Calculated properties

| Formula | Symmetry | Case | measured | Method | Remark | Result |
|---|---|---|---|---|---|---|
| CaB2O4(I) | - | temperature: 300 | - | r²SCAN | - | lattice thermal conductivity along [001] at room temperature obtained by solving the BTE with r2SCAN force constants 2.06 W/(m·K) |
| magnesium tin sulfide MgSnS3 | No. 15 | - | - | TASK | - | electron effective mass 0.41 m₀ |
| intermetallic Au5CoCu4Bi2 | No. 8 | - | - | DFT-LDA | not the ground state | N(E) within ~0.4 eV of E_F 0.577 states/eV per atom; spin polarization P close to the Fermi level -44.13 %; largest atomic spin magnetic moment 1.426 μB |
| MgTi2CoIr2Ga2 | No. 115 | 193Ir Mössbauer spectrum | - | r²SCAN | - | average isomer shift relative to Ir metal 0.79 mm/s |
| Ir2InGe | P4/mmm | - | - | MS-PBEl | - | N(E) within ~0.2 eV of E_F 0.259 states/eV per atom; Fermi velocity averaged over the Fermi surface 7.832 10⁵ m/s |
| gadolinium osmium bromide Gd4OsBr4 | No. 15 | - | - | HSE | - | computed bandgap energy 0.82 eV |
| intermetallic AgZn8Ga5 | No. 82 | - | - | r²SCAN | - | per-atom electron population of the occupied Ag(4d) states 9.8; band center ε_4d − E_F of occupied Ag states -5.21 eV; per-atom electron population of the occupied Zn(3d) states 10; band center ε_3d − E_F of occupied Zn states -7.85 eV; per-atom electron population of the occupied Ga(4s) states 1.4; band center ε_4s − E_F of occupied Ga states -6.51 eV |
| C11H11CdNO5 | P-1 | - | - | r2SCAN+rVV10 | - | m* of holes at 6° from the c-axis 4.8 m₀; effective hole mass at 14 degrees from the direction perpendicular to the a–c plane 33 m₀ |
| intermetallic ScNiAuIn | No. 216 | - | - | r²SCAN | - | unscreened intraband plasma energy 5.45 eV; first (lowest) plasmon energy 12.68 eV; localised surface plasmon Q factor (−ε_1/ε_2) for 633 nm light 0.43; total solar absorptance of an opaque surface 39 %; visible light transmission (VLT) through a 10 nm film 39 %; avg. Im ε_inter for λ from 800 to 2500 nm 30 |
| Ti2MnIr2AgGa2 | P-4m2 | - | - | r²SCAN | - | Curie–Weiss θ 182 K; magnon bandwidth W 175 meV |
| rock salt SnTe | - | - | - | r2SCAN+rVV10 | - | imaginary dielectric function ε_2 (interband only) at 0.5 eV 16; imaginary dielectric function ε_2 (interband only) at 0.75 eV 28; imaginary dielectric function ε_2 (interband only) at 1 eV 52; imaginary dielectric function ε_2 (interband only) at 1.25 eV 59; imaginary dielectric function ε_2 (interband only) at 1.5 eV 68; imaginary dielectric function ε_2 (interband only) at 2 eV 41 |
| KCu2TeCl8 | No. 2 | - | - | r2SCAN+rVV10 | - | NN Cu–Cl separation 2.22 angstrom; NN Te–Cl separation 2.50 angstrom; NN K–Cl separation 3.07 angstrom |
| intermetallic La2RhGa10 | No. 139 | - | - | r²SCAN | - | nearest-neighbour Ga–Ga distance 2.44 angstrom; NN Rh–Ga separation 2.54 angstrom; NN La–Ga separation 3.24 angstrom |
| intermetallic Sc2PtAu | No. 123 | - | - | r²SCAN | - | formation enthalpy -1.08 eV per atom |
| Sc6CSe3S2 | No. 12 | - | - | r²SCAN | - | elastic tensor component C46 15.2 GPa |
| yttrium tungsten sulfide Y6WS12 | No. 148 | -2.4% biaxial strain in the (0001) plane | - | r²SCAN | - | directionally averaged hole effective mass (harmonic mean) 0.645 m₀; strain energy 11.33 meV/atom; average of the two in-plane principal stresses (tension taken as positive) -3.239 GPa |
| Fe2Rh3 | P-3m1 | - | - | r²SCAN | - | mean Bader effective charge Q_B of Fe 0.57 e; mean Bader effective charge Q_B of Rh -0.38 e |
| Ca2Au3Zn4Sn | P-4m2 | - | - | r²SCAN | - | mean Bader effective charge Q_B of Ca 1.46 e; mean Bader effective charge Q_B of Au -1.16 e; mean Bader effective charge Q_B of Zn 0.15 e; mean Bader effective charge Q_B of Sn -0.05 e |
| C5H5NCl2 | No. 11 | - | volume = 12.09 Å³/atom (173 K, diffraction) | r2SCAN+rVV10 | - | atomic volume 11.6 Å³ per atom |
| intermetallic Hf4CoZn3 | No. 123 | - | - | r²SCAN | - | K_0 129 GPa |
| intermetallic Sr3Ag3Al | No. 12 | - | - | r²SCAN | - | NN Ag–Al separation 2.65 angstrom; nearest-neighbour Ag–Ag distance 2.86 angstrom; NN Sr–Ag separation 3.29 angstrom |
| Si0.625Cr0.375Se2 | No. 14 | random alloy | - | r2SCAN+rVV10 | - | alloy formation energy relative to the end members 10.4 meV/atom; Ω (regular solution model) 0.133 eV per shared site; net spin magnetization 0.25 μB/atom; D_calc 4.02 g cm⁻³; volume expansion relative to Vegard's rule 0.2 % |
| intermetallic Ni3Sn4 | No. 12 | - | - | RPBE | - | K_0 90 GPa |
| Sr4AsNTe | No. 63 | electrons | - | HSE06 + SOC | - | Seebeck coefficient at 600 K and a carrier concentration of 1e+18 cm⁻³ -457 μV/K; Seebeck coefficient at 600 K and a carrier concentration of 1e+19 cm⁻³ -264 μV/K; Seebeck coefficient at 600 K and a carrier concentration of 1e+20 cm⁻³ -99 μV/K |
| K2MgZnAu2Se4 | C222 | - | - | HSE | - | computed bandgap energy 2.60 eV |
| GdIrO3 | R-3 | - | - | r²SCAN | - | D_calc 10.20 g cm⁻³; signed distance to the hull of all other phases (positive above) 269 meV/atom; atomization energy per atom 5.98 eV per atom |
| NaRhS2 | P-3m1 | - | - | r²SCAN | - | atomic volume 17.7 Å³ per atom |
| Pt8Cu | I4/mmm | on the lattice of Rh8Cu | - | r²SCAN | - | computed bandgap energy 0.00 eV |
| Tl2PaBr4Cl2 | C2/m | - | - | r2SCAN+rVV10 | - | atomic volume 32.7 Å³ per atom |
| platinum tin germanide Pt3Sn2Ge2 | No. 12 | - | - | r²SCAN | - | DOS at E_F 0.33 per eV per atom |
| HfTiNi2 | P21/m | - | - | r²SCAN | - | unscreened intraband plasma energy 3.31 eV; minimum Drude plasma frequency over polarization directions 2.98 eV; first (lowest) plasmon energy 15.44 eV; total solar absorptance of an opaque surface 42 %; visible light transmission (VLT) through a 10 nm film 21 %; energy width ΔE of the hyperbolic window 0.00 eV |
| strontium copper cobalt fluoride SrCuCoF6 | No. 5 | - | - | r2SCAN+U | - | B/G ratio 3.07; longitudinal sound velocity v_L 4.86 km/s; transverse sound velocity 2.32 km/s; Debye sound velocity v_D 2.61 km/s; Debye temp. 320 K; minimal lattice thermal conductivity (k_min) 0.90 W/(m·K) |